Simulation summary

At the GGA-PBEsol level, rutile MgF2 (P42/mnm) shows a lowest q = 0 optical phonon frequency ν_opt (minus sign if imaginary) of 84.21 cm-1, a mean linear expansion coefficient α at room temperature of 9.836 ×10⁻⁶ K⁻¹, a CTE perpendicular to c at room temperature of 8.084 ×10⁻⁶ K⁻¹, a linear expansion coefficient α_∥c at room temperature of 13.34 ×10⁻⁶ K⁻¹, a heat-capacity-weighted average of the mode Grüneisen parameters at room temperature of 0.936 and a molar heat capacity at constant pressure and 300 K of 61.56 J/(mol K). Experimentally, it has a linear thermal expansion coefficient of 11 10⁻⁶/K (295 K, compiled room-temperature measurements), a linear thermal expansion coefficient of 9.4 10⁻⁶/K (single crystal, in the basal plane, 300 K), a linear thermal expansion coefficient of 13.7 10⁻⁶/K (along c, 283 K), a Grüneisen parameter of 1.22 and a heat capacity of 61.6 J/(mol K) (298 K).
At the PET-OMAD-S (machine-learned potential) level, cubic Li2AgAl (No. 216) shows a lowest q = 0 optical phonon frequency ν_opt (minus sign if imaginary) of 180.1 cm-1, a mean linear expansion coefficient α at room temperature of 22.27 ×10⁻⁶ K⁻¹, a heat-capacity-weighted average of the mode Grüneisen parameters at room temperature of 1.455, a molar heat capacity at constant pressure and 300 K of 90.44 J/(mol K) and a S at 298.15 K of 108.60 J/(mol K).
According to GGA-PBEsol, α-Ti (P63/mmc) (at 10 GPa) has a lowest q = 0 optical phonon frequency ν_opt (minus sign if imaginary) of 119.7 cm-1, a mean linear expansion coefficient α at room temperature of 4.694 ×10⁻⁶ K⁻¹, a heat-capacity-weighted average of the mode Grüneisen parameters at room temperature of 0.843, a molar heat capacity at constant pressure and 300 K of 23.85 J/(mol K) and a S at 298.15 K of 30.00 J/(mol K). When Ti (P63/mmc) at ambient pressure is measured, the heat capacity is 26 J/(mol K) (293 K). When Ti (hcp, P63/mmc) at ambient pressure is measured, the linear thermal expansion coefficient is 8.5 10⁻⁶/K (298 K) and the Grüneisen parameter is 1.2 (293 K). When Ti (α, P63/mmc) at ambient pressure is measured, the standard entropy is 30.67 J/(mol K) (298 K).
According to GGA-PBEsol, wulfenite (PbMoO4) (I41/a) has a lowest q = 0 optical phonon frequency ν_opt (minus sign if imaginary) of 63.73 cm-1, a mean linear expansion coefficient α at room temperature of 15.84 ×10⁻⁶ K⁻¹, a heat-capacity-weighted average of the mode Grüneisen parameters at room temperature of 1.580, a molar heat capacity at constant pressure and 300 K of 120.72 J/(mol K) and a S at 298.15 K of 159.30 J/(mol K). Experiment gives it a linear thermal expansion coefficient of 18.7 10⁻⁶/K (powder, 298 to 1173 K, high-temperature X-ray diffraction), a Grüneisen parameter of 1.393 (298 K, Hill average from single-crystal elastic constants, ultrasonic pulse), a heat capacity of 119.7 J/(mol K) (298.15 K, evaluated compilation) and a standard entropy of 166.1 J/(mol K) (wulfenite, 298 K).